First-principles data

Au₆Rb₂Th (space group P-62m, No. 189) | r2SCAN+rVV10 | average volume per atom 29.4 Å³ per atom
Ga₄La₂NiRh₃ (space group P-4m2, No. 115) | r2SCAN | average volume per atom 18.5 Å³ per atom
Al₄Cr₃Ru (space group P4/mmm, No. 123) | PET-OMat-S (machine-learned potential) | average volume per atom 13.9 Å³ per atom
NiSc₃Sn₂ (space group Pnma, No. 62) | r2SCAN | average volume per atom 21.2 Å³ per atom
Al₇GeY₁₂ (space group I4/mcm, No. 140) | r2SCAN | average volume per atom 26.3 Å³ per atom
Hg₃S₇SeZn₅ (space group P3m1, No. 156) | HSE06 | average volume per atom 22.5 Å³ per atom
ZnSn(Sb₀.₃₇₅As₀.₆₂₅)₂ (space group I-42d, No. 122), configurationally random alloy | r2SCAN+rVV10 | average volume per atom 27.1 Å³ per atom
Zr2WTi2C5 (space group R-3m) | HSE06 | average volume per atom 11.1 Å³ per atom
MgCu4Sn-type MgNi₄Y | PBEsol | average volume per atom 13.7 Å³ per atom
Co₆NbTi₅ (space group Cmmm, No. 65) | PET-OMat-S (machine-learned potential) | average volume per atom 13.5 Å³ per atom
SSb₂SeTe (space group Cc, No. 9) | LDA (remark: doubtful: it relaxed to a cell whose proportions differ from the given one's by over 8%) | average volume per atom 28.0 Å³ per atom
BAl3P3As (space group P3m1) | GFN1-xTB (tight binding) | average volume per atom 19.1 Å³ per atom
AlAs₆In₆Sb (space group R3m, No. 160) | PBEsol0 | average volume per atom 27.6 Å³ per atom
Fe2Co2Ga (space group R-3m) | PBEsol | average volume per atom 11.2 Å³ per atom
fluorite CdF2 (space group Fm-3m) | r2SCAN | average volume per atom 13.0 Å³ per atom [observed: volume 13.03 Å³/atom (diffraction)]
CdOsBr6 (space group R-3) | r2SCAN | average volume per atom 27.0 Å³ per atom
PbTiO3 (space group C2/c) | r2SCAN | average volume per atom 15.9 Å³ per atom [observed: PbTiO3 (P4mm): volume 12.62 Å³/atom (298 K, diffraction)]
InLa₆Mg (space group P4/mmm, No. 123) | r2SCAN | average volume per atom 33.3 Å³ per atom
InTe₂Y (space group P4/mmm, No. 123) | PBEsol | average volume per atom 27.8 Å³ per atom
GeNi₆Ti (space group P4/mmm, No. 123) | r2SCAN | average volume per atom 11.2 Å³ per atom
I₃La₄Si₄ (space group C2/m, No. 12) | r2SCAN+rVV10 | average volume per atom 29.5 Å³ per atom
CoRu₂V₃ (space group Cmmm, No. 65) | r2SCAN | average volume per atom 13.0 Å³ per atom
NaCaCO3F (space group P-6m2) | SevenNet-0 (machine-learned potential) | average volume per atom 13.9 Å³ per atom
AsBaMg₂P (space group P3m1, No. 156) | LDA | average volume per atom 24.8 Å³ per atom